First-principles data

Compound	Space group	measured	Theory	Remark	Formation energy [eV/atom]
NaHSe	P21/m	NaHSe (phase not stated): formation enthalpy = -27.8 kcal/mol (298 K)	BEEF-vdW	-	-0.58
SbInS3	R3c	-	revTPSS	-	-0.39
Ti5AgIn4	P4/mmm	-	SOGGA	-	-0.19
SrSn4	I4/mmm	-	rev-vdW-DF2	doubtful: it includes the strain energy of another functional's geometry	-0.21
NaGdCu2F8	I422	-	r²SCAN	-	-2.90
Pb2OsO5	Immm	-	r²SCAN	-	-1.22
Tl2TaSCl5	I4mm	-	r²SCAN+rVV10	-	-1.42
Sr3CaPd	C2/m	-	r²SCAN	-	-0.29
CuSn2	Fm-3m	-	HSE	doubtful: it includes the strain energy of another functional's geometry	0.07
BiPdTeO6	P-31c	-	r²SCAN	-	-0.97
CrFe2Ni9	P4/mmm	-	MACE-MPA-0 (machine-learned potential)	-	-0.06
Ba6In2NF	Fm-3m	-	r²SCAN+rVV10	-	-1.12
K2Ag2MgCl6	R-3m	-	r²SCAN+rVV10	-	-1.58
CH3LaO7S	P43	-	r²SCAN+rVV10	-	-1.83
Sc3Mg	Immm	-	r²SCAN	-	0.02
PdCu4AgAu6	Pmmm	-	r²SCAN	-	-0.09
BaMn3Fe3O11	Cmcm	-	r²SCAN+U	-	-2.03
elpasolite K2NaCuF6	-	-	SCAN	doubtful: it includes the strain energy of another functional's geometry	-2.64
La3NiAu	C2/m	-	r²SCAN	-	-0.47
RbYSe2	R-3m	-	r²SCAN+rVV10	-	-2.04
BaSnO3	Cmcm	-	GGA-PBEsol	-	-2.18
BaAu5Si2	Pnma	-	r²SCAN	-	-0.44
zincblende BeS	-	formation enthalpy = -233 kJ/mol (298 K, thermochemical tables)	HSE06+D3	-	-1.22
Ir3Si2Al	P4/mmm	-	r²SCAN	-	-0.58
La6NiAs2	P-62m	-	r²SCAN+rVV10	-	-0.83
WZn3As4	P-1	-	r²SCAN+rVV10	-	-0.07
MgNi4O8	R-3m	-	r²SCAN+U	-	-1.19
ZrTiSnTe6	P3m1	-	r²SCAN+D3(BJ)	-	-0.66
CaMgPtGa	Cmc21	-	r²SCAN	-	-0.79
Cu14ZnIn	P4/mmm	-	r²SCAN	-	0.00
NaGaBi	C2/m	-	TM	doubtful: it includes the strain energy of another functional's geometry	-0.13
Sc5As2	C2/c	-	r²SCAN	-	-0.91